When Ba3In2O6 (I4/mmm) is measured, the volume is 17.29 Å³/atom (diffraction). With DFT-HSE06, we obtain for Ba3In2O6 in I4/mmm a V/N of 17.3 Å^3/atom.
Experiment gives ZrAg (P4/nmm) a volume of 19.85 Å³/atom (diffraction). Calculations on ZrAg in Cmcm with DFT-r2SCAN yield a V/N of 19.9 Å^3/atom.
Experiment gives HgAl2S4 (I-4) a volume of 22.07 Å³/atom (diffraction). With PET-MAD-S 1.6 (machine-learned potential), we obtain for HgAl2S4 in I-4 a V/N of 22.8 Å^3/atom.
Calculations on F2HgTl in P-1, No. 2 with r2SCAN+rVV10 yield a V/N of 19.7 Å^3/atom.
Calculations on InAlO3 in R3c with DFT-PBE yield a V/N of 10.5 Å^3/atom.
Experimentally, unstrained NiSb (P63/mmc) has a volume of 17.28 Å³/atom (diffraction). With DFT (LDA), we obtain for breithauptite (NiSb) in P63/mmc (-1.5% uniaxial strain along [0001]) a V/N of 16.2 Å^3/atom.
With MACE-MPA-0 (machine-learned potential), we obtain for LaLuO3 in P3m1, No. 156 a V/N of 14.7 Å^3/atom.
Calculations on CoO4Sb in I41md, No. 109 with r2SCAN+U yield a V/N of 10.8 Å^3/atom.
With DFT-r2SCAN, we obtain for LiMo2N5Sc2 in P63/mmc, No. 194 (non-spin-polarized) a V/N of 10.3 Å^3/atom.
Measurements on Ni2Si2Zr (I4/mmm) find a volume of 13.61 Å³/atom (diffraction). Calculations on Ni2Si2Zr in Fmmm, No. 69 with PET-OMAD-S (machine-learned potential) yield a V/N of 13.4 Å^3/atom.
As measured, Mg3Sb2 (P-3m1) has a volume of 26.18 Å³/atom (diffraction). With MACE-MPA-0 (machine-learned potential), we obtain for alpha-Mg3Sb2 a V/N of 27.0 Å^3/atom.
Measurements on CdTe (F-43m) find a volume of 34.01 Å³/atom (diffraction). With DFT-PBEsol, we obtain for wurtzite CdTe a V/N of 34.4 Å^3/atom.
With DFT-PBEsol, we obtain for L11 CuNi a V/N of 10.8 Å^3/atom.
When As2BaCu4 (R-3m) is measured, the volume is 18.09 Å³/atom (diffraction). With DFT-r2SCAN, we obtain for As2BaCu4 in R-3m, No. 166 a V/N of 17.9 Å^3/atom.
With DFT-PBE, we obtain for AlB4Zr in Pmmm, No. 47 a V/N of 9.4 Å^3/atom.
Calculations on AlGaHfZn in Pmmm, No. 47 with DFT-r2SCAN yield a V/N of 16.2 Å^3/atom.
Calculations on Br6GeRb2 in Fm-3m, No. 225 with DFT-r2SCAN yield a V/N of 32.7 Å^3/atom.
Experiment gives FNa (Fm-3m) at ambient pressure a volume of 12.49 Å³/atom (341 K, diffraction). Calculations on rock-salt FNa (under an applied pressure of 1.5 GPa) with PET-OMAD-S+D3(BJ) (machine-learned potential) yield a V/N of 11.7 Å^3/atom.
With DFT-PBEsol, we obtain for BCLi in P63/mmc, No. 194 a V/N of 7.5 Å^3/atom.
As measured, unstrained CoLiO2 (R-3m) has a volume of 8.04 Å³/atom (298 K, diffraction). Calculations on layered CoLiO2 ((10-10) in-plane biaxial strain of -2%) with DFT-PBEsol yield a V/N of 7.7 Å^3/atom.
Experiment gives BCrO3 (R-3c) a volume of 8.59 Å³/atom (diffraction). With DFT-PBEsol, we obtain for calcite-type BCrO3 (antiferromagnetic order between adjacent (0001) planes) a V/N of 8.5 Å^3/atom.
With r2SCAN+rVV10, we obtain for Cs6I2PtSe in P4mm, No. 99 a V/N of 46.5 Å^3/atom.
Calculations on Cs2UBr6 in I4/mmm with r2SCAN+rVV10 yield a V/N of 36.9 Å^3/atom.
Calculations on FePd2 in P-3m1, No. 164 with DFT-r2SCAN yield a V/N of 14.2 Å^3/atom.